Simulation summary

HSE06 hybrid DFT run on orthorhombic TlZnCl3 (P212121) finished: calculated bandgap = 5.36 eV
a learned potential, which relaxed it where DFT didn't run on cubic LuRhZn4 (F-43m) finished: MLIP equilibrium volume V_0 = 15.10 Å³ per atom, formation energy after relaxation with a machine-learned potential only = -0.489 eV/atom, distance to the convex hull for the structure optimised solely with a machine-learnt potential = -41 meV/atom
Boltzmann equation in r²SCAN run on tetragonal Tl2Cu2TiS4 (P42/mcm), temperature: 300 finished: directionally averaged lattice thermal conductivity κ_L at 300 K from the r2SCAN phonon BTE = 0.76 W/m-K
r2SCAN meta-GGA run on trigonal LuCuSe2 (P3m1) finished: static ε_r = 15.3
r2SCAN meta-GGA run on tetragonal PaNi2B2 (I4/mmm) (remark: the magnetic order is undecided) finished: maximum atomic magnetic moment μ_max = 0.52 Bohr magnetons, μ_0M_s = 0.00 T, modulus of the electron spin polarization P(E_F) = 0.0 %, energy gain of the FM state over the most stable alternative spin configuration = -4 meV per magnetic atom
r²SCAN+rVV10 run on tetragonal LiMnN (P4/nmm) finished: ρ = 4.17 g/cm3, cohesion energy = 3.87 eV/atom
DFT (PBEsol) run on MgAl2O4 spinel (Fd-3m), -1% uniaxial strain along [001] (remark: without LO-TO splitting) finished: top zone-centre optical mode = 748 cm-1 [expt.: unstrained MgAl2O4 (cubic spinel, Fd-3m): highest zone-centre phonon 768 cm⁻¹ (single crystal, confocal Raman)]
anisotropic Eliashberg theory in PBEsol run on rock-salt ThN finished: superconducting critical temperature T_c (anisotropic Migdal–Eliashberg) = 1.3 K [expt.: superconducting temperature 3.2 K]
r²SCAN+rVV10 run on LaMgNi4 (F-43m) finished: ρ = 7.54 g/cm3, energy relative to the most stable decomposition products = -15 meV/atom, cohesion energy = 4.51 eV/atom, total density of states (TDOS) at E_F = 0.65 per eV per atom
r2SCAN meta-GGA run on monoclinic Sr2ErRuO6 (P21/c) (remark: 4f moments left out) finished: maximum atomic magnetic moment μ_max = 1.60 Bohr magnetons, μ_0M_s = 0.00 T, energy gain of the FM state over the most stable alternative spin configuration = -39 meV per magnetic atom [expt.: ordered moment 4.59 μB (for Er, at 4.2 K, by neutron diffraction)]
r²SCAN+rVV10 run on orthorhombic BaCN2 (Pnnm) finished: enthalpy of formation = -0.97 eV/atom [expt.: BaCN2 (phase not stated): formation enthalpy -63.6 kcal/mol, or -0.689 eV/atom (298 K)]
r2SCAN meta-GGA run on petedunnite (CaZnSi2O6) finished: electron DOS mass = 0.42 m₀, minimum directional electron effective mass = 0.41 m₀, largest principal value of the conduction-band effective mass tensor = 0.44 m₀, splitting between the lowest and next conduction bands at the conduction band minimum = 2.34 eV, hole DOS mass = 5.53 m₀, hole effective mass in the lightest direction = 2.87 m₀